[WC] CuAu-type NiPt: total magnetic moment per atom = 0.45 μB/atom; vs observed: Ni0.5Pt0.5 (alloy, Fm-3m): saturation moment per atom = 0.22 μB (average moment per atom)
[DFT (r2SCAN)] LuFe2 intermetallic (space group P63/mmc): total magnetic moment per atom = 1.28 μB/atom; vs observed: LuFe2 (Fd-3m): saturation moment per atom = 0.967 μB
[rVV10] Pt2RhCo4Ni intermetallic (space group P4/mmm): total magnetic moment per atom = 1.19 μB/atom
[r2SCAN+rVV10] Mg3Mo2O8F2 (space group R-3m): total magnetic moment per atom = 0.00 μB/atom
[DFT (r2SCAN)] Zr3TaV8 intermetallic (space group R3m): total magnetic moment per atom = 0.23 μB/atom
[DFT-PBEsol] manganese palladium oxide (MnPd2O6) (space group P-31m): total magnetic moment per atom = 0.33 μB/atom
[r2SCAN+rVV10] Na2PbPaCl8 (space group P2/m): total magnetic moment per atom = 0.08 μB/atom
[DFT (r2SCAN)] Mn2Pt5Cu intermetallic (space group I4/mmm): total magnetic moment per atom = 1.08 μB/atom
[DFT (r2SCAN)] NbVS2 (space group Pnma): total magnetic moment per atom = 0.00 μB/atom
[r2SCAN+U+rVV10] rubidium lead manganese iodide (RbPbMn2I8) (space group P-3): total magnetic moment per atom = 0.75 μB/atom
[DFT (r2SCAN)] beryllium aluminum boride (BeAlB4) (space group P6/mmm): total magnetic moment per atom = 0.00 μB/atom
[r2SCANh] MgIn2GeN4 (space group Pc): total magnetic moment per atom = 0.00 μB/atom